{"formula": "R-3m B6O(10-11) on Pnnm RuAs2(010)", "xc": "r²SCAN+rVV10 with HSE06 band edges", "Ev(B6O) - Ev(RuAs2) [eV]": -0.0232, "Ec(B6O) - Ec(RuAs2) [eV]": 1.78}
{"formula": "ordered Mg0.75Cd0.25O", "sg": "Pmmm, No. 47", "case": "-0.75% uniaxial strain parallel to [100]", "xc": "PBEsol+D3", "energy relative to the unstrained structure [meV/atom]": 0.492, "uniaxial stress σ (positive in tension) [GPa]": -2.060}
{"formula": "Na2AcNpO6", "sg": "P21/c", "xc": "r²SCAN shifted to the HSE06 gap with spin–orbit coupling", "long-wavelength index of refraction": 2.01, "high-frequency dielectric constant ε∞": 4.03, "n at 589 nm": 2.08, "zero-frequency electronic birefringence Δn(0)": 0.013, "birefringence (λ = 589 nm)": 0.013, "lowest photon energy with direct absorption coefficient α_dir ≥ 1 μm⁻¹ [eV]": 2.78}
{"formula": "C6H12CuN2O4", "sg": "P21/c, No. 14", "xc": "r²SCAN+rVV10", "E_hull [meV/atom]": 153, "cohesive energy of the solid [eV/atom]": 4.43, "theoretical density [g/cm^3]": 2.00}
{"formula": "Zr4IrAl", "sg": "I422, No. 97", "xc": "r2SCAN meta-GGA", "400–700 nm absorption cross section per volume of a sphere in water in the small-particle limit [μm²/μm³]": 17, "700–1350 nm absorption cross section per volume of a sphere in water in the small-particle limit [μm²/μm³]": 4.2}
{"formula": "Fe3Co4Al", "sg": "P4/mmm, No. 123", "xc": "r2SCAN meta-GGA", "F_vib(50 K) [meV/atom]": 46, "F_vib(100 K) [meV/atom]": 44, "F_vib(200 K) [meV/atom]": 34, "F_vib(298 K) [meV/atom]": 15, "F_vib(600 K) [meV/atom]": -86, "F_vib(1000 K) [meV/atom]": -278}
{"formula": "YAgSeS", "sg": "P21, No. 4", "xc": "r2SCAN meta-GGA", "C44 [GPa]": 44.1, "C55 [GPa]": 30.5, "C66 [GPa]": 30.7, "C15 [GPa]": -1.8, "C25 [GPa]": -0.1, "C35 [GPa]": -3.0}
{"formula": "CsMnSe2", "sg": "C2/c, No. 15", "xc": "r²SCAN+rVV10", "electron effective mass along the c axis [mₑ]": 0.78, "electron effective mass me* along the b direction [mₑ]": 20, "effective electron mass along a* [mₑ]": 24}
{"formula": "Y5N4", "sg": "P-3m1, No. 164", "xc": "r2SCAN meta-GGA", "remark": "the magnetic order is undecided", "largest atomic magnetic moment [μ_B]": 0.10, "magnetic polarization J [T]": 0.02}
{"formula": "CrReAl", "sg": "I4mm, No. 107", "xc": "r2SCAN meta-GGA", "closest Cr–Re contact distance [Å]": 2.48, "closest Cr–Al contact distance [Å]": 2.61}
{"formula": "CoPd5Te", "sg": "P4/mmm", "xc": "r2SCAN meta-GGA", "magnitude of the Co spin magnetic moment with spin-orbit coupling [μ_B]": 2.45}
{"formula": "NbTa4Mo", "sg": "C2/m, No. 12", "case": "constrained to the NbW4Mo lattice", "xc": "r2SCAN meta-GGA", "θD from elastic constants [K]": 297.3}
{"formula": "AgCrF6", "sg": "P-1, No. 2", "xc": "r²SCAN+U+rVV10", "Ag 4d electron count per atom (filled states)": 9.3, "occupied Ag 4d band centre relative to the VBM [eV]": -2.29, "Cr 3d electron count per atom (filled states)": 3.7, "occupied Cr 3d band centre relative to the VBM [eV]": -3.51, "F 2p electron count per atom (filled states)": 5.5, "occupied F 2p band centre relative to the VBM [eV]": -3.50}
{"formula": "Y6BiTe5", "sg": "C2/m, No. 12", "xc": "r²SCAN+rVV10", "average interband dielectric loss factor ε″ over the 800–2500 nm band": 3.0}
{"formula": "Li2SrAsH", "sg": "Cmcm, No. 63", "xc": "PET-OMat-S (machine-learned potential)", "remark": "without LO-TO splitting", "maximum zone-center phonon frequency (no LO-TO splitting) [1/cm]": 1048}
{"formula": "CaTa2O6 (calcium metatantalate)", "sg": "C2/m, No. 12", "xc": "MACE-MPA-0 (machine-learned potential)", "average volume per atom [A^3/atom]": 14.3, "observed": "CaTa2O6 (Pnma): volume = 12.41 Å³/atom (diffraction)"}